Values from experiment

SiO2 (P6222, 9 atoms per cell, diffraction) | measured | unit cell volume 119 Å³, or 13.23 Å³ per atom
FePH11C2N2O3F3 (P212121, 92 atoms per cell, 293 K, diffraction) | measured | unit cell volume 791.7 Å³, or 8.61 Å³ per atom
VO (rock-salt, Fm-3m, 8 atoms per cell) | measured | unit cell volume 68.42 Å³, or 8.55 Å³ per atom
K3NiO2 (P43212, Z = 4, X-ray powder diffraction) | measured | unit cell volume 512 Å³, or 21.33 Å³ per atom
Rb2OsBr6 (Fm-3m, Z = 4) | measured | unit cell volume 1122 Å³, or 31.16 Å³ per atom
Tb4NiMg (F-43m, 96 atoms per cell, X-ray diffraction) | measured | unit cell volume 2527 Å³, or 26.32 Å³ per atom
C5H10N3Cl (P21/c, 76 atoms per cell, 150 K, diffraction) | measured | unit cell volume 726.7 Å³, or 9.56 Å³ per atom
Pd3Hf (DO24, P63/mmc, Z = 4) | measured | unit cell volume 249.2 Å³, or 15.57 Å³ per atom
CO2 (cubic, Pa-3, 12 atoms per cell) | measured | unit cell volume 179.5 Å³, or 14.96 Å³ per atom
Gd2TeO2 (I4/mmm, Z = 2, X-ray diffraction) | measured | unit cell volume 196.7 Å³, or 19.67 Å³ per atom
PH12C4Br (P63mc, Z = 2, 295 K, diffraction) | measured | unit cell volume 428.4 Å³, or 11.90 Å³ per atom
CoH7C3NO6 (P63, 108 atoms per cell, 30 K, diffraction) | measured | unit cell volume 1132 Å³, or 10.48 Å³ per atom